PdPtNi2 [P4/mmm], on the lattice of FePtNi2
functional: PBEsol+DMFT
electronic heat capacity coefficient γ: 31.008 mJ/(mol K²)

CoCuAl4 [C2/m]
functional: PBEsol+DMFT
electronic heat capacity coefficient γ: 4.962 mJ/(mol K²)

MoAl5 [P-62m]
functional: PBEsol+DMFT
electronic heat capacity coefficient γ: 8.658 mJ/(mol K²)

TiCr2RuC2 [P6_3/mmc]
functional: PBEsol+DMFT
electronic heat capacity coefficient γ: 14.268 mJ/(mol K²)

Ti6Fe2Co3Ir [I4mm], -4.5% biaxial strain in the (110) plane
functional: PBEsol+DMFT
electronic heat capacity coefficient γ: 36.95 mJ/(mol K²)

δ-titanium nitride (TiN), -2.4% biaxial strain in the (111) plane
functional: PBEsol+DMFT
electronic heat capacity coefficient γ: 2.192 mJ/(mol K²)
measured: unstrained TiN (Fm-3m): Sommerfeld coefficient = 2.5 mJ/(mol K²) (low-temperature specific heat)

Ru7Al [Fm-3m]
functional: PBEsol+DMFT
electronic heat capacity coefficient γ: 26.856 mJ/(mol K²)

Fe3Al2 [Fdd2]
functional: PBEsol+DMFT
electronic heat capacity coefficient γ: 61.50 mJ/(mol K²)

Mn3Si [P63/mmc], on the lattice of Mn3Ge
functional: PBEsol+DMFT
electronic heat capacity coefficient γ: 68.80 mJ/(mol K²)
measured: Mn3Si (Fm-3m): Sommerfeld coefficient = 68.8 mJ/(mol K²) (roughly, at low temperatures, from the heat capacity, on a polycrystal)

Hf4MnCu [P4/mmm], -1% uniaxial strain along [100]
functional: PBEsol+DMFT
electronic heat capacity coefficient γ: 30.480 mJ/(mol K²)

Mn2AlB2 MAB phase [Cmmm], +2.4% biaxial strain in the (001) plane
functional: PBEsol+DMFT
electronic heat capacity coefficient γ: 20.665 mJ/(mol K²)

Ta2TiB6 [P6/mmm]
functional: PBEsol+DMFT
electronic heat capacity coefficient γ: 5.211 mJ/(mol K²)